1. AlNbTi in Pnma: r2SCAN ΔE_hull 64 meV atom⁻¹, E_coh 5.22 eV atom⁻¹, Fermi-level density of states 0.76 per eV per atom, Sommerfeld constant without mass enhancement 5.40 mJ/(mol K²), ρ 5.49 g/cm³
2. Ti2GeC MAX phase in P63/mmc: r2SCAN+DMFT at 600 K with a fixed double counting magnetic-ion contribution to the states at the poorer edge of the DMFT gap (0 if there is no gap or a wide band sets it) 0.00 %, electronic heat capacity coefficient by DMFT 4.76 mJ/(mol K²); vs expt.: Sommerfeld coefficient 4.8 mJ/(mol K²) (at low temperatures, from the heat capacity)
3. Zr₄ZnN₃ in P6₃/mmc: r2SCAN, harmonic edge wavenumber ratio ν_high/ν_low for the first gap in the r2SCAN lattice vibration spectrum (1 in the absence of a gap) 1.65, zero-point energy (ZPE) calculated with r2SCAN 53.5 meV atom⁻¹, lattice vibrational entropy (r2SCAN, T = 298 K) 188.8 J/(mol K)
4. AlRhHf in P6̄2m: r2SCAN ΔE_hull 9 meV atom⁻¹, E_coh 6.04 eV atom⁻¹, Fermi-level density of states 0.52 per eV per atom, Sommerfeld constant without mass enhancement 3.66 mJ/(mol K²), ρ 10.16 g/cm³, formation enthalpy with spin-orbit coupling -0.906 eV atom⁻¹
5. Pt₄Ba₃Ge₄ in Immm: r2SCAN ΔE_hull 111 meV atom⁻¹, E_coh 4.86 eV atom⁻¹, Fermi-level density of states 0.50 per eV per atom, Sommerfeld constant without mass enhancement 13.1 mJ/(mol K²), ρ 9.44 g/cm³, formation enthalpy with spin-orbit coupling -0.805 eV atom⁻¹
6. Au₂Hf in I4/mmm: PBEsol lowest ω_opt(Γ) (< 0 if imaginary) 98.90 1/cm, αV/3 (300 K) 10.03 ppm/°C, linear thermal expansivity normal to the c-axis at 300 K 9.876 ppm/°C, linear expansion coefficient α∥c at 300 K 10.35 ppm/°C, Gruneisen gamma at 300 K 2.327, molar heat capacity at constant pressure and 300 K 75.63 J/(mol K)
7. NbPtAl2 in P4/mmm: PBEsol+DMFT Sommerfeld coefficient γ 4.772 mJ/(mol K²)
8. AgCuLi₃O₄ in Cm: PBEsol+DMFT Sommerfeld coefficient γ 70.803 mJ/(mol K²)
9. Al₃Ga₅Sr₂ in Ibam: r2SCAN ΔE_hull 26 meV atom⁻¹, E_coh 3.27 eV atom⁻¹, Fermi-level density of states 0.21 per eV per atom, Sommerfeld constant without mass enhancement 4.9 mJ/(mol K²), ρ 4.72 g/cm³
10. Ca₄As₂S in I4̄2d: r2SCAN heat capacity Cv at 50 K 48.3 J/(mol K), heat capacity Cv at 100 K 112.7 J/(mol K), heat capacity Cv at 200 K 154.7 J/(mol K), heat capacity Cv at 298 K 165.2 J/(mol K), heat capacity Cv at 600 K 172.2 J/(mol K), heat capacity Cv at 1000 K 173.6 J/(mol K)
11. Ga₉Mn₃Y in C2/m, -1.5% uniaxial strain along [001]: PBEsol+DMFT Sommerfeld coefficient γ 62.27 mJ/(mol K²)
12. GaAuV₄ in Cmmm: r2SCAN ΔE_hull 116 meV atom⁻¹, E_coh 4.28 eV atom⁻¹, Fermi-level density of states 0.92 per eV per atom, Sommerfeld constant without mass enhancement 12.96 mJ/(mol K²), ρ 8.94 g/cm³, formation enthalpy with spin-orbit coupling -0.137 eV atom⁻¹
13. RuMnSi₂ in P2₁: PBEsol+DMFT Sommerfeld coefficient γ 14.236 mJ/(mol K²)
14. GaCa₂Ge in Amm2: r2SCAN ΔE_hull 0.0 meV atom⁻¹, E_coh 3.42 eV atom⁻¹, Fermi-level density of states 0.26 per eV per atom, Sommerfeld constant without mass enhancement 2.44 mJ/(mol K²), ρ 3.64 g/cm³
15. La2Rh3PdGa4 in P-4m2: r2SCAN ΔE_hull 29 meV atom⁻¹, E_coh 4.83 eV atom⁻¹, Fermi-level density of states 0.55 per eV per atom, Sommerfeld constant without mass enhancement 12.9 mJ/(mol K²), ρ 8.52 g/cm³
16. SrCo4Ga8 in I4/mmm: r2SCAN ΔE_hull 96 meV atom⁻¹, E_coh 3.54 eV atom⁻¹, Fermi-level density of states 0.41 per eV per atom, Sommerfeld constant without mass enhancement 12.7 mJ/(mol K²), ρ 7.53 g/cm³
17. ZrFe₄Hf in F4̄3m: PBEsol+DMFT Sommerfeld coefficient γ 53.532 mJ/(mol K²)
18. Pd₂SrGe in Pmmn: r2SCAN ΔE_hull 18 meV atom⁻¹, E_coh 4.18 eV atom⁻¹, Fermi-level density of states 0.41 per eV per atom, Sommerfeld constant without mass enhancement 3.88 mJ/(mol K²), ρ 7.09 g/cm³
19. Ga₂InAu₂ in P2₁/m: r2SCAN ΔE_hull 91 meV atom⁻¹, E_coh 3.16 eV atom⁻¹, Fermi-level density of states 0.28 per eV per atom, Sommerfeld constant without mass enhancement 3.30 mJ/(mol K²), ρ 10.7 g/cm³, formation enthalpy with spin-orbit coupling -0.188 eV atom⁻¹
20. WMg₂AgO₆ in P1: r2SCAN heat capacity Cv at 50 K 28 J/(mol K), heat capacity Cv at 100 K 76 J/(mol K), heat capacity Cv at 200 K 152 J/(mol K), heat capacity Cv at 298 K 192 J/(mol K), heat capacity Cv at 600 K 232 J/(mol K), heat capacity Cv at 1000 K 243 J/(mol K)
21. Fe₆MgLa₁₂ in Im3̄: r2SCAN ΔE_hull 155 meV atom⁻¹, E_coh 3.91 eV atom⁻¹, Fermi-level density of states 0.95 per eV per atom, Sommerfeld constant without mass enhancement 42.6 mJ/(mol K²), ρ 6.08 g/cm³
22. CuAl₂ alloyed with Pb at 2 of 16 Al positions: r2SCAN (remark: it fails the test of stability) volume change on formation from the elements -1.04 %, formation enthalpy ΔHf -0.0535 eV/atom, energy above the convex hull of competing phases 0.1074 eV/atom
23. IrAlPtO₆ in P3̄1c: r2SCAN ΔE_hull 84 meV atom⁻¹, E_coh 5.09 eV atom⁻¹, Fermi-level density of states 0.33 per eV per atom, Sommerfeld constant without mass enhancement 7.11 mJ/(mol K²), ρ 9.48 g/cm³, formation enthalpy with spin-orbit coupling -1.404 eV atom⁻¹
24. amorphous As31Si11Se31S27: r2SCAN+rVV10 (remark: a learned potential made the glass) vibrational entropy at 300 K 4.27 k_B per atom, zero-point energy (ZPE) 36.7 meV atom⁻¹